According to r2SCAN, hexagonal ThCu2 (P6/mmm) has an average Bader charge of Th of 1.54 e and an average Bader charge of Cu of -0.77 e.

According to r2SCAN, tetragonal CuSc5Se4 (I4/m) has a ρ × λ (worst axis) of 55.8 ×10⁻¹⁶ Ω m².

According to r2SCAN, rhombohedral scandium(III) oxide (Sc2O3) (R-3c) (T = 300 K) has a phonon frequency at which cumulative κ_lat reaches 50% of the total of 94 1/cm and a phonon frequency at which cumulative κ_lat reaches 90% of the total of 265 1/cm.

At the r2SCAN level, cubic PmRhTe (F-43m) (remark: 4f levels left out) shows an energy above the hull (EAH) of 0.0 meV/atom, a crystallographic density Dx of 8.64 g/cm^3 and a formation energy E_f calculated with spin–orbit coupling (SOC) of -1.237 eV atom⁻¹.

According to r2SCAN with HSE06 band edges, Cu vacancy in BaCuScS3 (Cmcm) has a transition level ε(1-/0) measured from the VBM of 0.03 eV and a transition level ε(1-/0) measured down from the CBM of 1.74 eV.

At the PBEsol level, monoclinic dilead trioxide (Pb2O3) (P21/c) shows a volume per atom of 15.4 Å3/atom. Experiment gives it a volume of 15.28 Å³/atom (diffraction).

According to r2SCAN+rVV10, hexagonal BaCa3Te4 (P63/mmc) (T = 300 K) has a median free path ℓ of the phonons that carry heat of 21 nm, a median heat-carrier speed of 1.7 km/s and a median relaxation time of heat-carrying phonons of 15 ps.

According to r2SCAN+rVV10, a (011)-oriented surface of orthorhombic BaTeS3 (Pnma) (a half-occupied layer of Te termination above S) has a surface energy σ of 0.43 J m-2.

At the HSE06 level, TiP4O12 (Pbcn) shows a calculated electronic band gap of 4.62 eV.

At the HSE06+D3(BJ) level, hexagonal WTa2S4Se2 (P-6m2) ((0001) biaxial strain, ε = -1.5%) shows a calculated electronic band gap of 0.00 eV.

According to r2SCAN, tetragonal SmMnSbO (P4/nmm) (T = 600 K) has a 3rd-order/2nd-order force ratio in percent for thermal displacements with classical statistics of 26, a 100 × τ_4ph⁻¹/τ_total⁻¹ for heat-carrying modes of 14 and a percentage of lattice thermal conductivity from wave-like tunnelling of 4.

At the r2SCAN level, triclinic SrCa2CuF8 (P-1) (T = 300 K) shows a κ_lat (a axis) of 1.6 W m⁻¹ K⁻¹, a κL,b of 1.8 W m⁻¹ K⁻¹ and a κph ∥ c of 1.8 W m⁻¹ K⁻¹.